Computed values

At the DFT (r2SCAN) level, Li₅BiO₅ in C2/m shows a cell volume per atom of 10 A^3/atom. When Li5BiO5 (Cm) is measured, the volume is 10.52 Å³/atom (diffraction).